DFT results

crystal; space group; system; experiment; functional; volume [Å³/atom]
cadmium mercury sulfide (CdHgS2); R3m; at p = 6 GPa; -; HISS; 23.4
yttrium aluminum germanide (Y2Al3Ge); R-3m; -; -; r²SCAN; 19.8
cobalt titanium germanide (Co2TiGe); P6_3/mmc; -; -; r²SCAN; 13.0
intermetallic Ti6MnSn2; P-62m; -; -; r²SCAN; 17.6
C2NbSi; R3m; -; -; r2SCAN-L; 12.3
cadmium mercury zinc selenide (CdHgZn2Se4); Amm2; -; -; r²SCAN; 25.8
intermetallic TiNiAl2; Cmcm; -; -; r2SCAN+rVV10; 14.2
magnesium zinc telluride (MgZnTe2); I-42d; -; -; r2SCAN+rVV10; 30.7
CaH12O12P6Sn; R-3; -; volume 12.52 Å³/atom (100 K, diffraction); r2SCAN+rVV10; 11.9
intermetallic SrAu2Zn; R-3m; -; -; optPBE-vdW; 24.1
Lu2Mg; P63/mmc; -; -; r²SCAN; 27.1
magnesium mercury selenide (MgHg3Se4); Pmm2; -; -; r²SCAN; 28.7
strontium gold silicide (Sr2Au3Si); Pmm2; -; -; r²SCAN; 24.8
copper chromium rhodium selenide (CuCrRhSe4); Imma; -; -; r²SCAN; 19.6
KTlIn2Cl4; P2/m; -; -; r2SCAN+rVV10; 31.5
rhodium bismuth selenide (RhBiSe); P2_13; -; -; MACE-MPA-0 (machine-learned potential); 21.8